First-principles data

| Crystal | Space group | Functional | Result | experiment |
|---|---|---|---|---|
| orthorhombic Li<sub>2</sub>GePo<sub>3</sub> | Cmc2<sub>1</sub>, no. 36 | hybrid DFT (HSE06) | calculated minimum direct band gap 1.29 eV; ρ<sub>calc</sub> 5.88 g/cm³; E<sub>compound</sub> − E<sub>competing</sub> phases 89 meV per atom | - |
| pyrite-type MgTe<sub>2</sub> | - | hybrid DFT (HSE06) | calculated minimum direct band gap 1.84 eV | - |
| monoclinic NiSO<sub>4</sub>·H<sub>2</sub>O | C2/c, no. 15 | DFT (PBE) | calculated minimum direct band gap 1.69 eV | - |
| orthorhombic Be<sub>3</sub>OF<sub>4</sub> | Amm2, no. 38 | hybrid DFT (HSE06) | calculated minimum direct band gap 10.40 eV | - |
| triclinic KSeCN | P-1, no. 2 | hybrid DFT (HSE06) | calculated minimum direct band gap 5.09 eV | - |
| M-YNbO<sub>4</sub> | - | hybrid DFT (HSE06) | calculated minimum direct band gap 5.44 eV; ρ<sub>calc</sub> 5.56 g/cm³; E<sub>compound</sub> − E<sub>competing</sub> phases -98 meV per atom | band gap 4.55 eV (monoclinic fergusonite, powder, UV-vis diffuse reflectance), density 5.57 g/cm³ (β-fergusonite, calculated from cell) |
| cubic ordered Na<sub>0.5</sub>Li<sub>0.5</sub>BaF<sub>3</sub> | Fm-3m, no. 225 | DFT (r2SCAN) | calculated minimum direct band gap 7.13 eV | - |
| monoclinic CuSe<sub>2</sub>O<sub>5</sub> | C2/c, no. 15 | DFT (r2SCAN) | calculated minimum direct band gap 1.58 eV | - |
| monoclinic Li<sub>2</sub>MnCrO<sub>4</sub> | C2/c, no. 15 | hybrid DFT (HSE06) | calculated minimum direct band gap 3.36 eV; ρ<sub>calc</sub> 4.32 g/cm³ | - |
| rhombohedral Cs<sub>2</sub>PbBi<sub>2</sub>Te<sub>5</sub> | R3m, no. 160 | hybrid DFT (HSE06) | calculated minimum direct band gap 1.48 eV | - |
| tetragonal BaTeO<sub>4</sub> | I4<sub>1</sub>/a, no. 88 | hybrid DFT (HSE06) | calculated minimum direct band gap 4.62 eV | - |
| cubic OsTeS | P2<sub>1</sub>3, no. 198 | DFT (r2SCAN) | calculated minimum direct band gap 0.67 eV | - |
| KAt | Pm-3m | hybrid DFT (HSE06) | calculated minimum direct band gap 3.63 eV | - |
| příbramite (CuSbSe<sub>2</sub>) | Pnma, no. 62 | HSEsol | calculated minimum direct band gap 1.03 eV; calculated band gap with SOC 0.78 eV; ρ<sub>calc</sub> 6.11 g/cm³; E<sub>compound</sub> − E<sub>competing</sub> phases 80 meV per atom | optical gap 1.05 eV |
| tetragonal ordered W<sub>0.5</sub>Mo<sub>0.5</sub>O<sub>3</sub> | P4mm, no. 99 | hybrid DFT (HSE06) | calculated minimum direct band gap 2.03 eV | - |
| orthorhombic ordered Na<sub>0.5</sub>Li<sub>0.5</sub>BF<sub>4</sub> | Amm2, no. 38 | r2SCAN0 | calculated minimum direct band gap 12.37 eV; ρ<sub>calc</sub> 2.60 g/cm³; E<sub>compound</sub> − E<sub>competing</sub> phases 24 meV per atom | - |